First-principles data

At the DFT-PBEsol level, rutile VO2 [P42/mnm] shows a N(E) within ~0.4 eV of EF of 0.547 states/eV per atom, a spin polarisation in the vicinity of the Fermi level of 68.09 % and a maximum spin magnetic moment on a single atom of 0.859 Bohr magnetons. According to DFT-PBEsol, Au_Cu in CuO [#131] (1 of 16 replaced) has a N(E) within ~0.4 eV of EF of 0.557 states/eV per atom. At the DFT (r2SCAN) level, Zr8ZnN4 [P-1] shows a N(E) within ~0.4 eV of EF of 0.540 states/eV per atom. According to DFT (LDA), Pb_Ga in YScCu2Ga2 [#164] (1 of 12 replaced) has a N(E) within ~0.4 eV of EF of 0.578 states/eV per atom. According to DFT (r2SCAN), HfNb4C3 [#194] has a N(E) within ~0.4 eV of EF of 0.536 states/eV per atom. At the DFT (r2SCAN) level, rock-salt HfC [#225] shows a N(E) within ~0.4 eV of EF of 0.121 states/eV per atom, a polycrystalline shear modulus in the Voigt-Reuss-Hill approximation of 197.4 GPa, a polycrystalline Young's modulus (Hill) of 470.2 GPa, an elastic modulus C11 of 530.9 GPa, an elastic modulus C12 of 114.7 GPa and an elastic modulus C44 of 190.6 GPa. When HfC (Fm-3m) is measured, the shear modulus is 195 GPa (room-temperature experiment of Brown et al. 1966), the Young's modulus is 460 GPa, the C11 is 500 GPa (B1 NaCl, 298 K), the C12 is 114 GPa (B1 NaCl, 298 K) and the C44 is 180 GPa (B1 NaCl, 298 K). According to hybrid DFT (HSE06), Ta3AgAu [#8] has a N(E) within ~0.4 eV of EF of 0.462 states/eV per atom. According to BLYP, GaAlBSb3 [#8] has a N(E) within ~0.4 eV of EF of 0.058 states/eV per atom. According to optB88-vdW, InAl5P3Bi3 [#156] (using the InAl5P3Sb3 cell parameters) has a N(E) within ~0.4 eV of EF of 0.149 states/eV per atom. At the DFT (r2SCAN) level, Fe2CoPt3 [#65] (under 5 GPa) shows a N(E) within ~0.4 eV of EF of 0.633 states/eV per atom, a spin polarisation in the vicinity of the Fermi level of -52.83 % and a maximum spin magnetic moment on a single atom of 3.295 Bohr magnetons. According to DFT (LDA), Zr4S2Se5Te [P3m1] (+0.75% biaxial strain in the (0001) plane) has a N(E) within ~0.4 eV of EF of 0.253 states/eV per atom. At the r2SCAN+SOC level, MgPd2Au5 [Pbam] shows a N(E) within ~0.4 eV of EF of 0.271 states/eV per atom. According to SG4, Sr2Pd3AuSnGe3 [#8] has a N(E) within ~0.4 eV of EF of 0.484 states/eV per atom. According to SCAN, Y6As2SbBi3 [#12] has a N(E) within ~0.4 eV of EF of 0.143 states/eV per atom. At the DFT (r2SCAN) level, NiNbGe2 [#129] ((001)-layered antiferromagnetic order) shows a N(E) within ~0.4 eV of EF of 0.460 states/eV per atom and a maximum spin magnetic moment on a single atom of 0.402 Bohr magnetons. According to DFT (r2SCAN), Ba4La4SbAs3 [#38] has a N(E) within ~0.4 eV of EF of 0.898 states/eV per atom, a polycrystalline shear modulus in the Voigt-Reuss-Hill approximation of 17.42 GPa, a polycrystalline Young's modulus (Hill) of 45.23 GPa, an energy of mixing ΔE_mix (reference states: BaLaSb and BaLaAs, both in space group I4/mmm) of 7.437 meV per atom, a Hill-averaged Poisson ratio of 0.298 and a longitudinal sound speed in the polycrystalline material of 3.245 km s⁻¹.